Electron affinity
- thallium: 0.32 eV
- lead: 0.36 eV
- bismuth: 0.94 eV
- astatine: 2.42 eV
- radon: no stable anion
- thorium: 0.61 eV
- uranium: 0.31 eV